- Al3Ga2Ba3 [P63/mmc, no. 194]: DFT (r2SCAN) R(450 nm) 52 %, R(550 nm) 52 %, R(633 nm) 52 %, R(650 nm) 52 %
- Bi2Se2S [R-3m], holes: HSE06 + SOC maximum power factor divided by relaxation time at 300 K 15 ×10¹⁰ W/(m K² s), maximum power factor divided by relaxation time at 600 K 33 ×10¹⁰ W/(m K² s), maximum power factor divided by relaxation time at 900 K 54 ×10¹⁰ W/(m K² s)
- CdNi4Yb [F-43m, no. 216], -3% (111) biaxial strain: hybrid DFT (HSE06) density of states within about 0.2 eV of the Fermi energy 0.538 states/eV per atom, ΔE vs. the undeformed cell 19.27 meV/atom, ⟨σ_∥⟩ (tension positive) -7.790 GPa
- MoCoSeO6 [P21212, no. 18]: r2SCAN+U+rVV10 distance between the nearest molybdenum and oxygen atoms 1.70 Å, distance between the nearest selenium and oxygen atoms 1.73 Å, distance between the nearest cobalt and oxygen atoms 2.07 Å
- ScInS2 [P63/mmc], -3% biaxial strain in the (0001) plane: hybrid DFT (HSE06) (remark: without LO-TO splitting) highest Γ-point phonon frequency 402 cm-1
- stannite ZnCu2GeS4: DFT (r2SCAN) ΔH_f -0.6 eV per atom
- GdRb3F6 [C2/m, no. 12]: DFT (r2SCAN) calculated electronic band gap 6.0 eV
- zincblende GeSi, Zr_Si center, in the growth environment that most promotes this defect: r2SCAN with HSE06 band edges E_f(q = 0, E_F = E_VBM) 3.64 eV, E_f(q = -1, E_F = E_VBM) 5.04 eV, E_f(q = -2, E_F = E_VBM) 6.26 eV, E_f(q = -3, E_F = E_VBM) 7.82 eV
- α-ZrS2O8: DFT (r2SCAN) volume per atom 12 Å³ per atom [experiment: volume = 11.60 Å³/atom (diffraction)]
- MgZn2-type Na2Cs: DFT (r2SCAN) E above hull 2 meV/atom, cohesive energy 0.94 eV per atom, density ρ 1.69 g/cm^3
- RuHf2 [I4/mmm, no. 139]: DFT (r2SCAN) basal-plane resistivity scaling figure of merit (ρ_0λ) 8.172 10⁻¹⁶ Ω m², (ρλ)_c 19.49 10⁻¹⁶ Ω m²
- MgH2Se2O6 [P21/c, no. 14]: DFT (r2SCAN) V_zz(Mg) 0.93 ×10²¹ V/m², asymmetry parameter of the electric field gradient at Mg 0.65, size of the Mg NMR quadrupolar coupling C_Q 4.48 MHz, max. NQR freq. (Mg) 1.26 MHz, V_zz(H) 2.52 ×10²¹ V/m², asymmetry parameter of the electric field gradient at H 0.15
- Al2MoHf3 [P-3m1, no. 164], (0001) surface: DFT (r2SCAN) electron work function 3.7 eV
- InZnPtZr [F-43m, no. 216]: DFT (r2SCAN) σ_abs/V for a small spherical nanoparticle in water at λ = 400–700 nm 12 μm²/μm³, σ_abs/V for a small spherical nanoparticle in water at λ = 700–1350 nm 4.3 μm²/μm³
- Pd6Sr2P3 [P-62m, no. 189]: DFT (r2SCAN) V_zz(Sr) 1.78 ×10²¹ V/m², asymmetry parameter of the electric field gradient at Sr 0.00, size of the Sr NMR quadrupolar coupling C_Q 13.1 MHz, max. NQR freq. (Sr) 2.18 MHz, V_zz(P) -1.15 ×10²¹ V/m², asymmetry parameter of the electric field gradient at P 0.18
- Al5InAs3P3 [P3m1, no. 156], -2% (0001) biaxial strain: hybrid DFT (HSE06) (remark: without LO-TO splitting) highest Γ-point phonon frequency 477 cm-1
- GaRhO4 [P21/c]: DFT (r2SCAN) magnetization M 0.0 Bohr magnetons per atom
- amorphous Ge28As10Se53S9: r2SCAN with HSE06's shift (remark: a learned potential made the glass) refractive index at 1550 nm 2.587
- hexagonal GeO2, Sb_Ge center: r2SCAN with HSE06 band edges E(+/0) - E_VBM 3.81 eV, E_CBM - E(+/0) 1.66 eV, E(0/−) - E_VBM 3.83 eV, E_CBM - E(0/−) 1.64 eV
- La2MgPd3Sn4 [P-4m2]: DFT (r2SCAN) volume per atom 23 Å³ per atom
- Fe5Mn [Amm2, no. 38]: DFT (r2SCAN) electron occupation of the 3d subshell per manganese atom 5.8, occupied Mn 3d band centre relative to E_F -2.41 eV, electron occupation of the 3d subshell per iron atom 6.7, occupied Fe 3d band centre relative to E_F -2.72 eV
- Ca5Tm10H4O10F16 [P-3m1]: DFT (r2SCAN) ΔH_f -3.8 eV per atom
- Zn8Pd [I4/mmm, no. 139], (1 0 0) surface, slab thickness = 8.1 Å: HISS calculated electronic band gap 0.0 eV
- Nb4TiN5 [C2/m, no. 12], at 12 GPa: DFT (PBEsol) calculated electronic band gap 0.0 eV
- RhNi3La4 [Pmm2, no. 25]: DFT (r2SCAN) hyperbolic spectral bandwidth Δ(ħω) 0.00 eV, average interband contribution to Im(ε) in the 800–2500 nm range 28
- Al3ZnPd4 [R3, no. 146]: DFT (r2SCAN) incompressibility 161 GPa
- SnSi4Ge4C [P1, no. 1]: DFT (r2SCAN) volume per atom 20 Å³ per atom
- CuNi6O12 [I41/amd], double counting: following, bands: r2scan, kelvin: 600: r2SCAN+DMFT at 600 K, paramagnetic, with an assumed rate for phonons DMFT resistivity at 600 K 2038 μΩ cm
- NiLaO6I [P312, no. 149]: DFT (r2SCAN) elastic stiffness coefficient c44 59.28 GPa, maximum local spin moment 1.675 μ_B, isotropic Poisson ratio (VRH) 0.329, v_L (polycrystal) 5.949 km/s, polycrystalline transverse sound velocity 3.004 km/s, Debye characteristic temperature from elastic data 421.8 K
- LaTa3O9 [P21/m], electrons: HSE06 + SOC 900 K Seebeck coefficient when doped to 1e+18 carriers per cubic centimeter -694 uV/K, 900 K Seebeck coefficient when doped to 1e+19 carriers per cubic centimeter -496 uV/K, 900 K Seebeck coefficient when doped to 1e+20 carriers per cubic centimeter -302 uV/K, 900 K Seebeck coefficient when doped to 1e+21 carriers per cubic centimeter -130 uV/K
- Cr4YC4 [I4/m, no. 87], (1 3 0) surface, Cr termination above CrC: DFT (r2SCAN) local magnetic moment of the topmost Cr atoms 2.02 μ_B
- Yb3P6O6N8 [P-3, no. 147]: DFT (r2SCAN) m_e* 0.65 m0